| Crystal | Symmetry | System | experiment | Functional | Magnetic moment [Bohr magnetons per atom] |
|---|---|---|---|---|---|
| Cs<sub>2</sub>MoBr<sub>2</sub>F<sub>4</sub> | I4/mmm, #139 | - | - | r²SCAN+U+rVV10 | 0.00 |
| NbCoP | P21/m | - | - | r2SCAN | 0.00 |
| Cr<sub>2</sub>GaN | R3m, #160 | spins antiparallel between neighbouring (11-20) planes | - | PBEsol | 0.00 |
| Ni3Pd | I4/mmm | - | Ni0.75Pd0.25 (alloy, Fm-3m): saturation moment per atom 0.59 μB | SCAN | 0.69 |
| Co<sub>2</sub>B | I4/mcm, #140 | under biaxial strain of -0.8% in the (001) plane | unstrained Co2B (I4/mcm): saturation moment per atom 0.5222 μB (single crystal, easy-axis spontaneous magnetization from Arrott-Belov plots) | AM05+SOC | 0.64 |
| La<sub>5</sub>Ir<sub>2</sub>O<sub>12</sub> | C2/m, #12 | - | - | r2SCAN | 0.00 |
| Ti4NbCo5 | P4/mmm | at 4.5 GPa | - | LDA | 0.00 |
| RuPt<sub>7</sub> | Fm-3m, #225 | - | - | r2SCAN | 0.00 |
| TaBeB | P-6m2, #187 | - | - | r2SCAN | 0.00 |
| AgMnSeF<sub>2</sub> | P4/mmm, #123 | - | - | r2SCAN | 0.87 |
| orthorhombic GdScO<sub>3</sub> | - | - | - | r2SCAN | 0.00 |
| C<sub>12</sub>H<sub>8</sub>CoN<sub>4</sub> | C2/c, #15 | - | - | r²SCAN+rVV10 | 0.00 |
| Li2PbMnF6 | R3 | - | - | r²SCAN+U | 0.00 |
| Ag4Bi2O5 | Pnna | - | - | r2SCAN | 0.00 |
| Cs<sub>2</sub>HgZn<sub>2</sub>SnTe<sub>6</sub> | C2/c, #15 | - | - | r²SCAN+rVV10 | 0.00 |
| La<sub>2</sub>FePt<sub>3</sub>Si<sub>4</sub> | P-4m2, #115 | - | - | r2SCAN | 0.00 |